First-principles data

Cmcm ZrGe2(010) on Fm-3m Pd(100) was studied in r2SCAN+rVV10, where its work of separation equals 4.66 J/m², its shortest distance across equals 2.50 Å and its contact potential equals -0.934 eV.
Within r2SCAN+U, WFe2Ba3O9 (P-3m1, No. 164) is found to have a rms displacement along one axis at 298 K (Ba) of 0.074 Å, a rms displacement along one axis at 298 K (Fe) of 0.070 Å, a rms displacement along one axis at 298 K (W) of 0.054 Å and a rms displacement along one axis at 298 K (O) of 0.083 Å.
Within r²SCAN, PdAsO4 (Pnc2, No. 30) is found to have a largest spin moment within a sphere of 0.50 μB and a best other order less best altermagnet of -58 meV per magnetic atom.
ScZr3 (P-6m2) was studied in PET-OMat-S (machine-learned potential), where its formation energy equals 0.00 eV/atom.
Within r2SCAN+U, Mn3SbP6O24 (R3, No. 146) is found to have a states at the Fermi level of 0.34 per eV per atom.
Within r²SCAN, Ca3Pd7B2 (R-3m) is found to have a resistivity times mean free path along worst axis of 43.5 ×10⁻¹⁶ Ω m².
Mo3Sb7 (Im-3m) was studied in HSE06+D3, where its Debye temperature equals 322 K. In experiments on it, the Debye temperature is 283 K (polycrystal, calorimetric, relaxation calorimetry).
Ga11Cs8Cl (R-3c, No. 167) was studied in r²SCAN, where its bulk over shear modulus equals 1.52, its longitudinal sound speed equals 2.47 km/s, its transverse sound speed equals 1.46 km/s, its mean sound speed equals 1.62 km/s, its Debye temperature equals 145 K and its minimum lattice thermal conductivity equals 0.27 W/(m K).
CuPtNiHf (I-4m2, No. 119) was studied in r²SCAN, where its bulk modulus equals 198 GPa.
SnIn2BaBr6 (R3, No. 146) was studied in r2SCAN+rVV10 shifted to the HSE06 gap, where its onset of direct absorption at 1 per μm equals 3.03 eV, its calculated onset above band gap equals 0.06 eV, its onset of direct absorption at 10 per μm equals 3.51 eV, its direct absorption at 589 nm equals 0.00 per μm and its efficiency of an ideal solar cell 0.5 μm thick by direct absorption equals 4.2 %.
Within PET-OMAD-S (machine-learned potential), Cu4AlRh (P4/mmm, No. 123) is found to have a lowest optical phonon at the zone centre (negative if imaginary) of 125.6 cm⁻¹.
Within r2SCAN+U+rVV10, CrAl2Cl8 (Pca2_1, No. 29) is found to have a field gradient Vzz (Cr) of -6.87 ×10²¹ V/m², a field gradient's asymmetry (Cr) of 0.17, a quadrupole coupling size (Cr) of 24.9 MHz and a highest NQR line (Cr) of 12.5 MHz.
Within HSEsol, ordered AlNb2Mo0.5W2.5 (Cm, No. 8) is found to have a calculated band gap of 0.00 eV.
Fe2YGeSi (I4mm, No. 107) (under biaxial strain of +1.5% in the (001) plane, other dimensions fixed) was studied in HSE06 (remark: doubtful: the cells may be in different spin or electronic states, so their differences needn't come from the stated change), where its largest spin moment on one atom equals 2.953 μB, its energy relative to the unstrained cell equals -263.2 meV/atom and its mean in-plane stress, positive in tension equals 0.266 GPa.
Within r2SCAN with HSE06 band edges, Ni3Sn4 on Si(001) (remark: this method failed its lab check) is found to have an electron barrier of 0.60 eV and a hole barrier of 0.52 eV.
Within PET-OMAD-S (machine-learned potential), Mg3CaO4 (Cmmm, No. 65) is found to have a shear modulus (Hill average) of 101.3 GPa, a Young's modulus (Hill average) of 244.4 GPa, a Poisson's ratio (Hill average) of 0.206, a longitudinal speed of sound in a polycrystal of 8.827 km/s, a transverse speed of sound in a polycrystal of 5.368 km/s and an elastic Debye temperature of 807.5 K.